CuHg(SeO3)2 [P2_1/c, No. 14] | vdW-DF3-opt2 | E_f: -0.74 eV/atom
Mg3NbAu4 [P4/mmm, No. 123] | PET-MAD-S 1.6 (machine-learned potential) | E_f: -0.44 eV/atom
ordered K0.2Na0.8I [Immm, No. 71] | AM05 | E_f: -1.35 eV/atom
SrMg3SiN4 [I41/a] | rev-vdW-DF2 | E_f: -1.13 eV/atom
Tl3TiBr7 [Cm] | r2SCAN+rVV10 | E_f: -1.09 eV/atom
Hg3GeO4 [P1, No. 1] | r2SCAN+rVV10 (remark: doubtful: it includes the strain energy of another functional's geometry) | E_f: -0.88 eV/atom
Cr3GeC [Cmcm, No. 63] | DFT (r2SCAN) | E_f: -0.04 eV/atom
Cr0.083Sb1.917S3 [Pnma, No. 62], substitutionally disordered alloy | r2SCAN+rVV10 | E_f: -0.33 eV/atom
Y2Mn5Co12 [R-3m, No. 166] | DFT (r2SCAN) | E_f: -0.05 eV/atom
TaMoN2 [Pmma, No. 51] | hybrid DFT (HSE06) | E_f: -0.68 eV/atom
D022 TaPd3 | LAK | E_f: -0.33 eV/atom [experimental value: formation enthalpy = -144.4 kJ/mol (direct synthesis calorimetry at 1473 K)]
LaBiO4 [Cmc21] | hybrid DFT (HSE06) | E_f: -1.94 eV/atom
Ca2Ir2Ga [Immm] | DFT (r2SCAN) | E_f: -0.64 eV/atom
RuIr3 [Pm-3m, No. 221] | r2SCAN+SOC | E_f: -0.04 eV/atom
NaLiZnS2 [P3m1, No. 156] | DFT (r2SCAN) | E_f: -1.26 eV/atom
Ba2MgO3 [P-3m1, No. 164] | MACE-MPA-0 (machine-learned potential) | E_f: -2.39 eV/atom
HfZrTa2Si2 [Fmm2, No. 42] | DFT (r2SCAN) | E_f: -0.70 eV/atom
KSrP [F-43m, No. 216] | MS2 | E_f: -0.74 eV/atom
CsAgCdTe2 [Pnma] | HSE06+D3 | E_f: -0.68 eV/atom
ThW2Si2C [P4/mmm, No. 123] | DFT (r2SCAN) | E_f: -0.44 eV/atom